Li2GeO3 (C2/c) was studied in LDA, where its formation energy equals -2.3 eV atom⁻¹.

Within r2SCAN, NbS3 (P2_1/m) (wavelength: 633, thickness: 10) is found to have a minimum plasma energy over polarizations of 1.37 eV, a reflectivity at 633 nm of 24 %, a −ε1/ε2 at 633 nm of 0.00, a CIE 1976 lightness (L*) of 54, a CIELAB a* of 5 and a b* of -8.

When unstrained FeCrO3 (R-3c) is measured, the density is 5 g/cm³. FeCrO3 (R-3) (+1.2% [0001] uniaxial strain) was studied in PBE, where its a-axis length equals 5.013 Å, its c lattice constant equals 13.89 Å, its ρ_calc equals 5.137 g cm⁻³, its average distance from each atom to its closest neighbor equals 1.942 Å, its minimum first-shell distance around O equals 1.939 Å and its largest O–ligand distance in the first coordination shell equals 2.251 Å.

Mn3La4O12 (P-1) was studied in r2SCAN, where its average volume per atom equals 12 Å3/atom.

Within mBJ, TiSi3O8 (Immm) is found to have a computed smallest direct gap of 3.177 eV.

ordered Zr0.5Ti0.5S3 (Pm) was studied in r2SCAN+rVV10, where its εs equals 12.

Within r2SCAN+U, NiHgF6 (R-3m) is found to have a net magnetization of 0.0 Bohr magnetons per atom.

Within PBEsol, TaTiCo6 (P-6m2) (remark: doubtful) is found to have a density of states within about 0.2 eV of the Fermi energy of 1.148 states/eV per atom.

hcp Y (P6_3/mmc) (ε_biax = +0.75% in the (11-20) plane) was studied in PBEsol, where its strain perpendicular to the (11-20) plane equals -0.470 %.

Be12Hf (I4/mmm) was studied in r2SCAN, from the Fermi surface, where its mean free-carrier plasma frequency ωpl equals 5.46 eV.

Within r2SCAN+rVV10, Mg2LiRbTe3 (P3m1) is found to have a formation energy of -1.1 eV atom⁻¹.

K2PtAs2S6 (P-3) was studied in r2SCAN (remark: without LO-TO splitting), where its highest phonon wavenumber at q = 0 (without LO–TO splitting) equals 395 cm^-1.

Within r2SCAN+rVV10, ordered HgI0.5Br1.5 (R-3) is found to have a bulk modulus B of 13 GPa.

Within r2SCAN+rVV10, Al2Sc2CO4 (R3m) is found to have a ρ_calc of 3.73 g cm⁻³, an energy relative to competing phases of 49 meV per atom and an energy of cohesion of 6.74 eV atom⁻¹.

As measured, AlFe2V (Fm-3m) has a = 5.76 Å. full-Heusler AlFe2V was studied in PBEsol, where its a-axis length equals 5.640 Å, its ρ_calc equals 7.022 g cm⁻³ and its average distance from each atom to its closest neighbor equals 2.442 Å.

Rb2ThF6 (P-62m) was studied in r2SCAN, where its computed direct gap Eg^dir equals 7.20 eV.